Calculated properties

Compound; Symmetry; System; Functional; Harmonic heat capacity at 298 K by r2SCAN [J/(mol K)]; measured
MoO3; I23; -; r²SCAN, harmonic, at constant volume; 72.0; MoO3 (orthorhombic, Pnma): heat capacity 75 J/(mol K) (298 K)
Ga2Al2Hf3Sn2O16; C2/m, no. 12; -; r²SCAN, harmonic, at constant volume; 458; -
β-silicon nitride (Si3N4); -; -; r²SCAN, harmonic, at constant volume; 91.0; heat capacity 100 J/(mol K) (β)
gurimite (barium orthovanadate) (Ba3V2O8); -; -; r²SCAN+rVV10, harmonic, at constant volume; 252; -
MnPdAs; P-62m, no. 189; -; r²SCAN, harmonic, at constant volume; 72.0; -
Ba2Nb3O9; P-3m1, no. 164; -; r²SCAN, harmonic, at constant volume; 281; -
PdBe; Pnma, no. 62; -; r²SCAN, harmonic, at constant volume; 40.8; -
Cr3S4; I4_1/amd, no. 141; -; r²SCAN, harmonic, at constant volume; 154.0; -
Ga2Te5; I4/m; -; r²SCAN+rVV10, harmonic, at constant volume; 168.7; -
CaNi6Si4; P-6m2, no. 187; element: Ni; r²SCAN, harmonic, at constant volume; 242; -
CsCl-type iron monosilicide (FeSi); -; -; r²SCAN, harmonic, at constant volume; 41.0; FeSi (P213): heat capacity 49.2 J/(mol K) (298 K)
CdZnTe2; R3m; -; r²SCAN+rVV10, harmonic, at constant volume; 96.8; -
zinc-blende AlP; F-43m; -; r²SCAN, harmonic, at constant volume; 40.8; heat capacity 10 cal/(mol K) (298 K)
Si3BAs5; C2/m, no. 12; -; r²SCAN, harmonic, at constant volume; 188.1; -
Hf2SnP; P6_3/mmc, no. 194; -; r²SCAN, harmonic, at constant volume; 92.0; -
Ti4MoN2; I4/mmm, no. 139; -; r²SCAN, harmonic, at constant volume; 142.1; -
Fe3B2; P4/mbm, no. 127; -; r²SCAN, harmonic, at constant volume; 95.5; -
Y3BiO7; Cmcm, no. 63; -; r²SCAN, harmonic, at constant volume; 220; -
Ti3CdC2; P6_3/mmc, no. 194; element: Cd, at: M; r²SCAN, harmonic, at constant volume; 114.0; -
orthorhombic NiGe; Pnma; -; r²SCAN, harmonic, at constant volume; 46.4; -
BaSiO3; P212121; -; r²SCAN, harmonic, at constant volume; 88.5; heat capacity 90 J/(mol K) (298 K, National Bureau of Standards tables value)
IrBe; P-6m2; -; r²SCAN, harmonic, at constant volume; 41.4; -
Ba2PdZn; Amm2, no. 38; -; r²SCAN+rVV10, harmonic, at constant volume; 98.4; -
Ti2Nb3Co4CuGe5; I-4m2, no. 119; -; r²SCAN, harmonic, at constant volume; 339; -